First-principles data

Experiment gives BiCrO3 (C2/c) an ordered moment of 2.55 μB (for Cr, by neutron diffraction). According to GGA-PBEsol, BiCrO3 (space group R3c, no. 161) has a largest atomic spin magnetic moment of 2.363 Bohr magnetons.
According to r2SCAN meta-GGA, SrIn2O4 (space group Pnma) has a mean coefficient of linear thermal expansion at 100 K of 4.3 ppm/°C, a mean coefficient of linear thermal expansion at 200 K of 7.7 ppm/°C, a mean coefficient of linear thermal expansion at 300 K of 9.3 ppm/°C, a mean coefficient of linear thermal expansion at 400 K of 10.0 ppm/°C, a mean coefficient of linear thermal expansion at 500 K of 10.4 ppm/°C and a mean coefficient of linear thermal expansion at 700 K of 10.7 ppm/°C.